{"compound": "monoclinic gallium monosulfide (GaS)", "space_group": "P2/m", "system": "(001) surface", "expt.": "GaS (P63/mmc): surface ionisation energy 6.5 eV (ultraviolet photoemission in ultrahigh vacuum)", "method": "r²SCAN+rVV10", "surface ionization potential [eV]": 6.12}